Simulation summary

zinc molybdenum oxide (Zn3Mo2O9) (space group P2_1/m) by r2SCANh → atomic volume 14.6 A^3/atom; vs lab value: volume = 14.68 Å³/atom (diffraction)
gadolinium technetium germanide (GdTc4Ge2) (space group Cmmm) by r2SCAN meta-GGA → atomic volume 17.2 A^3/atom
Al2InB2As5 (space group Cm) by DFT (PBEsol) → atomic volume 19.6 A^3/atom
Li3PS4 (space group I-42m) by TM → atomic volume 18.9 A^3/atom
calcium indium aluminum selenide (Ca2InAlSe5) (space group Cmc2_1) by r2SCAN+rVV10 → atomic volume 24.3 A^3/atom
indium gallium aluminum arsenide (InGa3AlAs5) (space group R3m) by PET-OMAD-S (machine-learned potential) → atomic volume 23.9 A^3/atom
radium nickel nitride (Ra2NiN2) (space group I4/mmm) by r2SCAN meta-GGA → atomic volume 23.2 A^3/atom
intermetallic YSc2Mg (space group P4mm) by r2SCAN meta-GGA → atomic volume 26.4 A^3/atom